According to r2SCAN+U+rVV10, RbCr2Cl6 in P-31m has an in-plane (ab) hole effective mass of 19 mₑ and a mh* along c of 20 mₑ. According to r2SCAN, Bi17 O43 P5 Pb5 in No. 8 has a cell volume per atom of 15.7 Å³ per atom. Experiment gives it a volume of 15.43 Å³/atom (diffraction). According to r2SCAN with HSE06 band edges, Va_S in chalcopyrite silver aluminum sulfide has a transition level (0/+2) above Ev of 0.96 eV, a transition level (0/+2) below Ec of 2.20 eV, an acceptor level (-1/0) above Ev of 2.64 eV and an acceptor level (-1/0) below Ec of 0.51 eV. According to r2SCAN, H6 Na1 Pt1 Rb1 in No. 149 has a spin-orbit-corrected cohesive energy E_coh of 2.72 eV/atom. According to r2SCAN+rVV10, Cl1 H1 Hg1 O4 in No. 57 has a Hg 5d PDOS per atom integrated over occupied states of 9.8, a centre of gravity of the occupied Hg 5d states with respect to the top of the valence band of -4.73 eV, a H 1s PDOS per atom integrated over occupied states of 0.3, a centre of gravity of the occupied H 1s states with respect to the top of the valence band of -6.81 eV, a Cl 3p PDOS per atom integrated over occupied states of 2.4 and a centre of gravity of the occupied Cl 3p states with respect to the top of the valence band of -6.79 eV. At the r2SCAN level, Chevrel-phase Mo3Se4(3-1-21) shows a surface energy per unit area of 0.40 J/m². At the r2SCAN+rVV10 level, La6 Sb3 Se1 Te2 in No. 12 shows a cell volume per atom of 33.4 Å³ per atom. According to r2SCAN, SrRu4B4 in P42/n has an average Bader charge of Sr of 1.39 e, an average Bader charge of Ru of -0.11 e and an average Bader charge of B of -0.24 e. According to r2SCAN, Ag1 Pd2 Sr3 in No. 62 has a nearest-neighbour Pd–Ag distance of 2.74 Å, a nearest-neighbour Sr–Pd distance of 3.16 Å and a nearest-neighbour Sr–Ag distance of 3.17 Å. At the r2SCAN level, La1 Sc1 Y6 in No. 123 shows a formation energy per atom of 0.07 eV/atom. According to r2SCAN+rVV10, Ag1 Al1 Be1 Te4 Zn1 in No. 82 has a modulus of rigidity (G) of 24 GPa and a Young's modulus E of 62 GPa. According to Kwant, on bands from HSE06 with spin-orbit coupling, In2TeSe4 in I4/m (remark: for an indirect gap, without phonons) has a reverse tunneling current at VR = 0.3 V of -2.43 log₁₀ of A/cm².